DFT results

HSE06 hybrid DFT run on CeHPo (P-6m2, hexagonal) finished: theoretical smallest direct band-gap energy E_g,dir = 2.34 eV
HSEsol run on Cu2HgSnTe3S (Cm, monoclinic) finished: theoretical smallest direct band-gap energy E_g,dir = 0.46 eV, density = 6.63 g/cc, energy above the convex hull of competing phases = 27 meV per atom
HSE06 hybrid DFT run on Cd2PbAs2 (P-3m1, trigonal) finished: theoretical smallest direct band-gap energy E_g,dir = 0.36 eV, bandgap calculated with spin–orbit coupling (SOC) = 0.06 eV, theoretical lowest direct bandgap including spin-orbit interaction = 0.06 eV
HSE06 hybrid DFT run on Rb3Ce2InSe6 (C2/m, monoclinic) finished: theoretical smallest direct band-gap energy E_g,dir = 2.34 eV
HSE06 hybrid DFT run on cubic perovskite AgMgF3 finished: theoretical smallest direct band-gap energy E_g,dir = 4.93 eV, bandgap calculated with spin–orbit coupling (SOC) = 4.06 eV, theoretical lowest direct bandgap including spin-orbit interaction = 4.69 eV
HSE06 hybrid DFT run on ZnSb2 (P21/c, monoclinic) finished: theoretical smallest direct band-gap energy E_g,dir = 0.90 eV, bandgap calculated with spin–orbit coupling (SOC) = 0.80 eV, theoretical lowest direct bandgap including spin-orbit interaction = 0.80 eV
HSE06 hybrid DFT run on Eu(OH)Br·2H2O (P4/nmm, tetragonal) finished: theoretical smallest direct band-gap energy E_g,dir = 3.39 eV
GW (G₀W₀@r2SCAN) run on Lu2ZnO4 (C2/m, monoclinic) finished: theoretical smallest direct band-gap energy E_g,dir = 4.98 eV, QP renormalization factor Z_VBM = 0.78, CBM quasiparticle weight Z = 0.84, bandgap calculated with spin–orbit coupling (SOC) = 4.93 eV, theoretical lowest direct bandgap including spin-orbit interaction = 4.93 eV
HSE06 hybrid DFT run on K3PbPu3Se8 (R-3m, rhombohedral) finished: theoretical smallest direct band-gap energy E_g,dir = 0.20 eV
HSE06 hybrid DFT run on Li4CaB10O16(OH)4 (Pnc2, orthorhombic) finished: theoretical smallest direct band-gap energy E_g,dir = 6.85 eV, bandgap calculated with spin–orbit coupling (SOC) = 6.85 eV
GW (G₀W₀@r2SCAN) run on BiFeO3 (R3m, rhombohedral) finished: theoretical smallest direct band-gap energy E_g,dir = 2.84 eV, QP renormalization factor Z_VBM = 0.72, CBM quasiparticle weight Z = 0.65
HSE06 hybrid DFT run on orthorhombic SrHfO3 (Pnma, orthorhombic) finished: theoretical smallest direct band-gap energy E_g,dir = 5.86 eV, bandgap calculated with spin–orbit coupling (SOC) = 5.75 eV, theoretical lowest direct bandgap including spin-orbit interaction = 5.75 eV; vs observed: SrHfO3 (Pnma): band gap = 6.1 eV (film, spectroscopic ellipsometry)
HSE06 hybrid DFT run on NaLiPaSe3 (P21/m, monoclinic) finished: theoretical smallest direct band-gap energy E_g,dir = 2.09 eV
HSE06 hybrid DFT run on ordered Sn0.75Ge0.25Se (Pm, monoclinic) finished: theoretical smallest direct band-gap energy E_g,dir = 1.43 eV, bandgap calculated with spin–orbit coupling (SOC) = 0.92 eV
HSE06 hybrid DFT run on Ba2S3 (C2/m) finished: theoretical smallest direct band-gap energy E_g,dir = 2.80 eV
r2SCANh run on pyrochlore Hg2Ta2O7 finished: theoretical smallest direct band-gap energy E_g,dir = 2.46 eV, density = 10.18 g/cc, energy above the convex hull of competing phases = -24 meV per atom
DD-r2SCANH run on orthorhombic ZnSb (Pbca, orthorhombic), with r2SCAN cell and atomic positions finished: theoretical smallest direct band-gap energy E_g,dir = 0.83 eV
HSE06 hybrid DFT run on C8H14N4O6P2 (P-1, triclinic) finished: theoretical smallest direct band-gap energy E_g,dir = 4.05 eV, bandgap calculated with spin–orbit coupling (SOC) = 4.05 eV
r2SCAN meta-GGA run on SrRhPuO6 (P-31c) finished: theoretical smallest direct band-gap energy E_g,dir = 0.90 eV, bandgap calculated with spin–orbit coupling (SOC) = 0.61 eV
HSE06 hybrid DFT run on PbC12N4H10Br2 (P-1, triclinic) finished: theoretical smallest direct band-gap energy E_g,dir = 2.55 eV, bandgap calculated with spin–orbit coupling (SOC) = 2.45 eV, theoretical lowest direct bandgap including spin-orbit interaction = 2.49 eV
HSE06 hybrid DFT run on CaY2Be2P4ON10 (Pc, monoclinic) finished: theoretical smallest direct band-gap energy E_g,dir = 4.61 eV, bandgap calculated with spin–orbit coupling (SOC) = 4.37 eV
HSE06 hybrid DFT run on Na5AgP2 (P63/mmc, hexagonal) finished: theoretical smallest direct band-gap energy E_g,dir = 1.24 eV, bandgap calculated with spin–orbit coupling (SOC) = 1.21 eV
r2SCANh run on NaBiO3 (R3c) finished: theoretical smallest direct band-gap energy E_g,dir = 1.41 eV, density = 7.19 g/cc; vs observed: NaBiO3 (R-3): density = 6.5 g/cm³ (given as relative density)
HSE06 hybrid DFT run on K3BaCe2O6 (C2/m, monoclinic) finished: theoretical smallest direct band-gap energy E_g,dir = 0.61 eV